DFT results

At the PBEsol + spin-orbit coupling level, AuCd-type MoPt shows a maximum phonon energy of 31 meV. At the DFT (PBEsol) level, Cs3MoO3H3 in R3, rhombohedral (uniaxially strained by +1% along [1-100]) shows a strain-induced change in total energy of 0.132 meV/atom and a tension-positive uniaxial stress of 0.289 GPa. According to hybrid DFT (HSE06), Cs4AuHCl2 in P2/m, monoclinic (uniaxially strained by +0.5% along [010]) has a calculated Eg (direct) of 3.342 eV, a strain-induced change in total energy of 0.040 meV/atom and a tension-positive uniaxial stress of 0.058 GPa. At the DFT (r2SCAN) level, BaScSe2F in P4/mmm, tetragonal (evaluated at temperature T = 300 K) shows a wavenumber below which vibrational modes carry 50% of the heat current of 128 cm-1 and a wavenumber below which vibrational modes carry 90% of the heat current of 245 cm-1. At the hybrid DFT (HSE06) level, SrNi2Al intermetallic in R-3m, rhombohedral (remark: without LO-TO splitting) shows a highest-frequency Γ mode without LO–TO splitting of 335 cm-1. At the r²SCAN+rVV10 level, cesium rubidium silver chloride (Cs2RbAgCl4) in Cmcm, orthorhombic shows an EFG Vzz (Cs) of -7.16 ×10²¹ V/m², an EFG asymmetry parameter η at the Cs site of 0.70, a magnitude of e²qQ/h at the Cs site of 0.594 MHz, a frequency of the uppermost Cs NQR line of 0.121 MHz, an EFG Vzz (Rb) of -2.15 ×10²¹ V/m² and an EFG asymmetry parameter η at the Rb site of 0.32. According to DFT (r2SCAN), the (10-10) surface of CaGa2 intermetallic in P63/mmc, hexagonal (top layer Ga, then Ga) has an E_vac − EF of 4.25 eV. According to r²SCAN+D3, copper oxide (Cu4O3) in I41/amd, tetragonal has an atomic volume of 11.7 Å³ per atom. Experimentally, it has a volume of 12.09 Å³/atom (diffraction). At the r²SCAN shifted to the HSE06 gap level, KEuBeF6 in P21/m shows a direct-transition absorption onset at α = 1 × 10⁴ cm⁻¹ of 6.21 eV, a calculated onset–gap separation (E_onset − E_gap) of 0.80 eV, a direct-transition absorption onset at α = 10 × 10⁴ cm⁻¹ of 6.91 eV, a direct contribution to the absorption coefficient at 589 nm of 0.00 per μm and an ideal solar cell efficiency for a 0.5 μm thick absorber with direct absorption only of 0.0 %. According to DFT (r2SCAN), ZrTaC2 in R-3m has a vibrational Helmholtz energy A_vib at 50 K of 70 meV/atom, a vibrational Helmholtz energy A_vib at 100 K of 68 meV/atom, a vibrational Helmholtz energy A_vib at 200 K of 59 meV/atom, a vibrational Helmholtz energy A_vib at 298 K of 43 meV/atom, a vibrational Helmholtz energy A_vib at 600 K of -40 meV/atom and a vibrational Helmholtz energy A_vib at 1000 K of -207 meV/atom. At the DFT (r2SCAN) level, magnesium cadmium telluride (MgCdTe2) in P-4m2, tetragonal ((001) in-plane biaxial strain of +1.5%) shows a length of lattice vector a of 4.681 Å, a cell parameter along the c axis of 6.348 Å, a volumetric mass density of 4.680 g/cm³, an average nearest-neighbor distance of 2.816 Å, a min. Cd–1NN distance of 2.852 Å and a longest Cd bond length in the first coordination shell of 2.852 Å. According to MACE-MPA-0 (machine-learned potential), In2Al3P4Sb in Cm (remark: without LO-TO splitting) has a highest-frequency Γ mode without LO–TO splitting of 409 cm-1.